SrLaGa3O7 (Cmm2, no. 35), hole-type charge carriers by r2SCAN + SOC => maximum power factor divided by relaxation time at room temperature 7.0 ×10¹⁰ W/(m K² s)
HfMoVN3 (Imm2, no. 44) by DFT (LDA) => mean density of states in a window of roughly ±0.2 eV centred on EF 0.566 states/eV per atom
Na6PdF12 (P-1, no. 2) by DFT-r2SCAN => shortest Pd–F distance 1.92 Å, smallest fluorine–fluorine separation d_min 1.99 Å, shortest Na–F distance 2.15 Å
Ti3Ni4Bi4 (I-42m, no. 121) by DFT-r2SCAN (remark: signs depend on the cell's orientation) => piezo coefficient d14 -10.3 pC/N, piezo coefficient d36 -9.8 pC/N
PtTe2 (Pnnm) by DFT-HSE06 => theoretical band gap 0.00 eV; vs experiment: PtTe2 (layered 1T, P-3m1): band gap = 0.5 eV (monolayer, scanning tunneling spectroscopy)
Nb4ZnGeC2 (P-6m2, no. 187) by DFT-r2SCAN => CIE L* 76, colour coordinate b* 5, CIE 1976 a,b chroma 5
Bi2Sn2Se5 (P-3m1, no. 164) by HSE06 + SOC => undoped thermopower at 600 K with ∇T along a 50 μV K⁻¹, intrinsic Seebeck coefficient along the c axis at room temperature 264 μV K⁻¹, intrinsic Seebeck coefficient along the c axis at 600 K 286 μV K⁻¹, intrinsic Seebeck coefficient along the c axis at 900 K 283 μV K⁻¹
CsCl4F (C2/m, no. 12) by r2SCAN+rVV10 => smallest chlorine–chlorine separation d_min 2.07 Å, shortest Cl–F distance 2.22 Å, shortest Cs–F distance 2.89 Å